CeNi2B2C (I4/mmm, 12 atoms per cell, diffraction) by measurement -> volume of the unit cell 135.2 Å³, or 11.27 Å³ per atom
Ta2MnO6 (Pbcn, Z = 4, diffraction) by measurement -> volume of the unit cell 421.5 Å³, or 11.71 Å³ per atom
NbH2 (CaF2 type, Fm-3m, 12 atoms per cell) by measurement -> volume of the unit cell 94.94 Å³, or 7.91 Å³ per atom
HoNiSb (F-43m, Z = 4, diffraction) by measurement -> volume of the unit cell 245.5 Å³, or 20.46 Å³ per atom
KIn2Au4 (I4/mcm, Z = 4, 293 K, diffraction) by measurement -> volume of the unit cell 628.7 Å³, or 22.45 Å³ per atom
PbBi4Te4S3 (clogauite-12H, P-3m1, 12 atoms per cell) by measurement -> volume of the unit cell 372.3 Å³, or 31.02 Å³ per atom
Sr2Si (Pnma, 12 atoms per cell, diffraction) by measurement -> volume of the unit cell 400.2 Å³, or 33.35 Å³ per atom
HoN (Fm-3m, Z = 4, diffraction) by measurement -> volume of the unit cell 115.5 Å³, or 14.44 Å³ per atom
FeS (tetragonal anti-PbO type, P4/nmm, 4 atoms per cell, single crystal, 298 K, powder XRD) by measurement -> volume of the unit cell 68.27 Å³, or 17.07 Å³ per atom
Ce3Si2S8Cl (C2/c, 56 atoms per cell, diffraction) by measurement -> volume of the unit cell 1307 Å³, or 23.35 Å³ per atom
Cs3CoCl5 (I4/mcm, Z = 4, diffraction) by measurement -> volume of the unit cell 1207 Å³, or 33.52 Å³ per atom
BaC2 (tetragonal, CaC2 type, I4/mmm, Z = 2) by measurement -> volume of the unit cell 137.4 Å³, or 22.90 Å³ per atom
RbLaO2 (R-3m, hexagonal axes, Z = 3, diffraction) by measurement -> volume of the unit cell 237.8 Å³, or 19.82 Å³ per atom
LiNa2AlH6 (cubic perovskite, Fm-3m, 40 atoms per cell) by measurement -> volume of the unit cell 402.7 Å³, or 10.07 Å³ per atom
Ce2Re3Si5 (tetragonal U2Mn3Si5-type, P4/mnc, 40 atoms per cell, 300 K, powder XRD) by measurement -> volume of the unit cell 677.8 Å³, or 16.94 Å³ per atom
TiCo (Pm-3m, Z = 1, X-ray diffraction) by measurement -> volume of the unit cell 26.78 Å³, or 13.39 Å³ per atom